Simulation summary

When Y3VO5(OH)3 in #11 is calculated with r²SCAN+U, the vibrational entropy (50 K) is 10 J/(mol K), the vibrational entropy (100 K) is 51 J/(mol K), the vibrational entropy (200 K) is 153 J/(mol K), the vibrational entropy (298 K) is 244 J/(mol K), the vibrational entropy (600 K) is 448 J/(mol K) and the vibrational entropy (1000 K) is 618 J/(mol K).
When M'-GdTaO4 is calculated with DFT-r2SCAN, the vibrational entropy (50 K) is 8.4 J/(mol K), the vibrational entropy (100 K) is 31.8 J/(mol K), the vibrational entropy (200 K) is 81.0 J/(mol K), the vibrational entropy (298 K) is 122.4 J/(mol K), the vibrational entropy (600 K) is 212.4 J/(mol K) and the vibrational entropy (1000 K) is 285.0 J/(mol K).
When CsCl-type SrS is calculated with DFT-r2SCAN, the vibrational entropy (50 K) is 11.2 J/(mol K), the vibrational entropy (100 K) is 30.2 J/(mol K), the vibrational entropy (200 K) is 58.6 J/(mol K), the vibrational entropy (298 K) is 77.2 J/(mol K), the vibrational entropy (600 K) is 111.4 J/(mol K) and the vibrational entropy (1000 K) is 136.6 J/(mol K). In experiments on SrS (Fm-3m), the standard entropy is 68.2 J/(mol K) (298.15 K, evaluated compilation).
We ran DFT-r2SCAN on η-TiNi3 in P63/mmc and found that its vibrational entropy (50 K) is 3.6 J/(mol K), its vibrational entropy (100 K) is 24.0 J/(mol K), its vibrational entropy (200 K) is 70.4 J/(mol K), its vibrational entropy (298 K) is 104.8 J/(mol K), its vibrational entropy (600 K) is 171.2 J/(mol K) and its vibrational entropy (1000 K) is 221.6 J/(mol K). In experiments on it, the standard entropy is 104.6 J/(mol K) (298 K).
We ran r²SCAN+U on W3O8 in #55 and found that its vibrational entropy (50 K) is 12 J/(mol K), its vibrational entropy (100 K) is 46 J/(mol K), its vibrational entropy (200 K) is 126 J/(mol K), its vibrational entropy (298 K) is 199 J/(mol K), its vibrational entropy (600 K) is 360 J/(mol K) and its vibrational entropy (1000 K) is 493 J/(mol K).
When Mg3Te2Se in Cc is calculated with r²SCAN+rVV10, the vibrational entropy (50 K) is 34.8 J/(mol K), the vibrational entropy (100 K) is 84.0 J/(mol K), the vibrational entropy (200 K) is 161.4 J/(mol K), the vibrational entropy (298 K) is 215.4 J/(mol K), the vibrational entropy (600 K) is 316.2 J/(mol K) and the vibrational entropy (1000 K) is 391.8 J/(mol K).
We ran DFT-r2SCAN on Tb3Au3Sb4 in #220 and found that its vibrational entropy (50 K) is 78 J/(mol K), its vibrational entropy (100 K) is 198 J/(mol K), its vibrational entropy (200 K) is 353 J/(mol K), its vibrational entropy (298 K) is 450 J/(mol K), its vibrational entropy (600 K) is 622 J/(mol K) and its vibrational entropy (1000 K) is 749 J/(mol K).
We ran DFT-r2SCAN on MgCN2 in #194 and found that its vibrational entropy (50 K) is 1.6 J/(mol K), its vibrational entropy (100 K) is 9.2 J/(mol K), its vibrational entropy (200 K) is 33.6 J/(mol K), its vibrational entropy (298 K) is 56.4 J/(mol K), its vibrational entropy (600 K) is 107.6 J/(mol K) and its vibrational entropy (1000 K) is 152.0 J/(mol K).
When BaAl2S4 in #125 is calculated with r²SCAN+rVV10, the vibrational entropy (50 K) is 21.0 J/(mol K), the vibrational entropy (100 K) is 62.3 J/(mol K), the vibrational entropy (200 K) is 136.5 J/(mol K), the vibrational entropy (298 K) is 193.2 J/(mol K), the vibrational entropy (600 K) is 305.2 J/(mol K) and the vibrational entropy (1000 K) is 392.7 J/(mol K).
We ran DFT-r2SCAN on half-Heusler ZrPdPb and found that its vibrational entropy (50 K) is 13.5 J/(mol K), its vibrational entropy (100 K) is 42.3 J/(mol K), its vibrational entropy (200 K) is 85.5 J/(mol K), its vibrational entropy (298 K) is 113.7 J/(mol K), its vibrational entropy (600 K) is 165.0 J/(mol K) and its vibrational entropy (1000 K) is 203.1 J/(mol K).
When AlVO4 in #82 is calculated with DFT-r2SCAN, the vibrational entropy (50 K) is 16.2 J/(mol K), the vibrational entropy (100 K) is 38.4 J/(mol K), the vibrational entropy (200 K) is 82.2 J/(mol K), the vibrational entropy (298 K) is 118.8 J/(mol K), the vibrational entropy (600 K) is 201.6 J/(mol K) and the vibrational entropy (1000 K) is 271.8 J/(mol K).
We ran DFT-r2SCAN on YScO2Te in #11 and found that its vibrational entropy (50 K) is 12.0 J/(mol K), its vibrational entropy (100 K) is 38.5 J/(mol K), its vibrational entropy (200 K) is 88.0 J/(mol K), its vibrational entropy (298 K) is 126.5 J/(mol K), its vibrational entropy (600 K) is 205.5 J/(mol K) and its vibrational entropy (1000 K) is 267.5 J/(mol K).
We ran DFT-r2SCAN on Mg3MoO6 in #148 and found that its vibrational entropy (50 K) is 6 J/(mol K), its vibrational entropy (100 K) is 31 J/(mol K), its vibrational entropy (200 K) is 102 J/(mol K), its vibrational entropy (298 K) is 169 J/(mol K), its vibrational entropy (600 K) is 316 J/(mol K) and its vibrational entropy (1000 K) is 437 J/(mol K).
We ran r²SCAN+U on Na2Ni(SeO4)2·2H2O in P-1 and found that its vibrational entropy (50 K) is 25 J/(mol K), its vibrational entropy (100 K) is 93 J/(mol K), its vibrational entropy (200 K) is 226 J/(mol K), its vibrational entropy (298 K) is 336 J/(mol K), its vibrational entropy (600 K) is 580 J/(mol K) and its vibrational entropy (1000 K) is 788 J/(mol K).
We ran DFT-r2SCAN on BaCa2F6 in C2/m and found that its vibrational entropy (50 K) is 29.7 J/(mol K), its vibrational entropy (100 K) is 85.5 J/(mol K), its vibrational entropy (200 K) is 187.2 J/(mol K), its vibrational entropy (298 K) is 262.8 J/(mol K), its vibrational entropy (600 K) is 410.4 J/(mol K) and its vibrational entropy (1000 K) is 522.9 J/(mol K).
We ran DFT-r2SCAN on Gd2Hf2O7 in #12 and found that its vibrational entropy (50 K) is 25 J/(mol K), its vibrational entropy (100 K) is 79 J/(mol K), its vibrational entropy (200 K) is 180 J/(mol K), its vibrational entropy (298 K) is 261 J/(mol K), its vibrational entropy (600 K) is 429 J/(mol K) and its vibrational entropy (1000 K) is 563 J/(mol K).
We ran r²SCAN+U on SrVSi2O6 in #15 and found that its vibrational entropy (50 K) is 8 J/(mol K), its vibrational entropy (100 K) is 35 J/(mol K), its vibrational entropy (200 K) is 101 J/(mol K), its vibrational entropy (298 K) is 161 J/(mol K), its vibrational entropy (600 K) is 298 J/(mol K) and its vibrational entropy (1000 K) is 416 J/(mol K).
When EuI2 in #62 is calculated with r²SCAN+rVV10, the vibrational entropy (50 K) is 37.2 J/(mol K), the vibrational entropy (100 K) is 79.2 J/(mol K), the vibrational entropy (200 K) is 128.1 J/(mol K), the vibrational entropy (298 K) is 157.5 J/(mol K), the vibrational entropy (600 K) is 209.4 J/(mol K) and the vibrational entropy (1000 K) is 247.5 J/(mol K).
We ran r²SCAN+U on CrTi6O12 in P-1 and found that its vibrational entropy (50 K) is 10 J/(mol K), its vibrational entropy (100 K) is 51 J/(mol K), its vibrational entropy (200 K) is 175 J/(mol K), its vibrational entropy (298 K) is 298 J/(mol K), its vibrational entropy (600 K) is 576 J/(mol K) and its vibrational entropy (1000 K) is 806 J/(mol K).
When Ca3Ta2O8 in #15 is calculated with DFT-r2SCAN, the vibrational entropy (50 K) is 21 J/(mol K), the vibrational entropy (100 K) is 70 J/(mol K), the vibrational entropy (200 K) is 177 J/(mol K), the vibrational entropy (298 K) is 266 J/(mol K), the vibrational entropy (600 K) is 463 J/(mol K) and the vibrational entropy (1000 K) is 620 J/(mol K).
When Sr2CoRuO6 in C2/m is calculated with r²SCAN+U, the vibrational entropy (50 K) is 14 J/(mol K), the vibrational entropy (100 K) is 57 J/(mol K), the vibrational entropy (200 K) is 148 J/(mol K), the vibrational entropy (298 K) is 222 J/(mol K), the vibrational entropy (600 K) is 376 J/(mol K) and the vibrational entropy (1000 K) is 499 J/(mol K).
When ε-Cu3Sn in Pmmn is calculated with DFT-r2SCAN, the vibrational entropy (50 K) is 17.6 J/(mol K), the vibrational entropy (100 K) is 56.8 J/(mol K), the vibrational entropy (200 K) is 115.6 J/(mol K), the vibrational entropy (298 K) is 153.2 J/(mol K), the vibrational entropy (600 K) is 221.6 J/(mol K) and the vibrational entropy (1000 K) is 272.0 J/(mol K).
We ran r²SCAN+rVV10 on VSe5 in #63 and found that its vibrational entropy (50 K) is 27.6 J/(mol K), its vibrational entropy (100 K) is 78.6 J/(mol K), its vibrational entropy (200 K) is 159.6 J/(mol K), its vibrational entropy (298 K) is 213.6 J/(mol K), its vibrational entropy (600 K) is 315.0 J/(mol K) and its vibrational entropy (1000 K) is 390.6 J/(mol K).
We ran r²SCAN+rVV10 on Rb2ZnGeSe4 in I-42m and found that its vibrational entropy (50 K) is 52.8 J/(mol K), its vibrational entropy (100 K) is 135.2 J/(mol K), its vibrational entropy (200 K) is 251.2 J/(mol K), its vibrational entropy (298 K) is 326.4 J/(mol K), its vibrational entropy (600 K) is 462.4 J/(mol K) and its vibrational entropy (1000 K) is 564.0 J/(mol K).